Simulation summary

Calculations on Ru$_2$Rh (#139) with MACE-MPA-0 (machine-learned potential) yield a V/N of 14.1 Å³/atom.

With r²SCAN, we obtain for Ca$_3$FeNb$_2$O$_9$ (#164) a V/N of 12.4 Å³/atom.

With r2SCAN+rVV10, we obtain for Ba$_2$BiUSe$_6$ (#14) a V/N of 31.2 Å³/atom.

Calculations on Ni$_{14}$ZnGa (#38) with r²SCAN yield a V/N of 10.8 Å³/atom.

With r2SCAN+rVV10, we obtain for SeF (P1) a V/N of 19.7 Å³/atom.

With r2SCAN+rVV10, we obtain for InSnSb (#156) a V/N of 34.9 Å³/atom.

With PET-OMat-S (machine-learned potential), we obtain for SrGaAlS$_4$ (#125) a V/N of 24.3 Å³/atom.

Calculations on RhMoO$_4$ (#109) with r2SCAN+U yield a V/N of 10.9 Å³/atom.

Calculations on Cr$_8$Rh (#139) with r²SCAN yield a V/N of 13.2 Å³/atom.

With PBEsol, we obtain for CaCo$_2$Si$_2$N (#139) a V/N of 13.4 Å³/atom.

Calculations on RbNbSe$_3$ (#36) with r2SCAN+rVV10 yield a V/N of 28.3 Å³/atom.

Calculations on Sc$_3$InN$_4$ (#139) (-1% uniaxial deformation along [001]) with r²SCAN yield a V/N of 11.7 Å³/atom.

With r²SCAN, we obtain for Sr2MgRhO6 (I4/m) a V/N of 12.1 Å³/atom.

Calculations on CrCuMn$_2$O$_4$F$_4$ (#71) with rVV10 (remark: doubtful: the cell isn't fully relaxed) yield a V/N of 11.0 Å³/atom.

Calculations on NaLiSc$_2$S$_4$ (#156) with HSE06 yield a V/N of 19.2 Å³/atom.

With r²SCAN, we obtain for Sr$_7$ZrSi$_6$O$_{21}$ (#148) a V/N of 14.5 Å³/atom.

Calculations on lanthanum scandate (LaScO$_3$) (#74) with r²SCAN yield a V/N of 13.3 Å³/atom. Experimentally, LaScO3 (Pnma) has a volume of 13.31 Å³/atom (diffraction).

Calculations on Pt$_2$Ag$_3$ (#139) with r²SCAN yield a V/N of 16.3 Å³/atom.

With r²SCAN, we obtain for ZnN$_6$ (#5) a V/N of 14.1 Å³/atom.

Calculations on SrNiH$_6$ (#166) with PBEsol yield a V/N of 8.9 Å³/atom.

Calculations on Sr$_2$Sc (#139) with OFR2 yield a V/N of 40.9 Å³/atom.

With PBEsol, we obtain for BaPdInSn$_2$ (#107) a V/N of 26.4 Å³/atom.

With r2SCANh, we obtain for half-Heusler zirconium nickel tin a V/N of 18.9 Å³/atom. Experimentally, it has a volume of 18.91 Å³/atom (diffraction).

With r²SCAN, we obtain for SrPdPt$_2$O$_6$ (#65) a V/N of 12.3 Å³/atom.

Calculations on BaYAu$_2$ (#123) with r²SCAN yield a V/N of 27.0 Å³/atom.

With LDA, we obtain for Li$_2$H$_4$O$_2$BrI (#25) a V/N of 12.8 Å³/atom.

Calculations on GaAlAsP (#25) with r2SCAN+rVV10 yield a V/N of 21.4 Å³/atom.

Calculations on Y$_2$Pd$_6$Si (#225) with r²SCAN yield a V/N of 17.6 Å³/atom.

With r²SCAN, we obtain for ZnIrH$_6$ (#148) a V/N of 7.6 Å³/atom.

With r²SCAN, we obtain for RaPuO$_4$(OH)·H$_2$O (#2) a V/N of 13.5 Å³/atom.

Calculations on HfTiPd$_2$Ge$_4$ (#99) with HISS yield a V/N of 16.1 Å³/atom.

With r2SCAN+rVV10, we obtain for PbBi3 (C2/m) a V/N of 33.8 Å³/atom.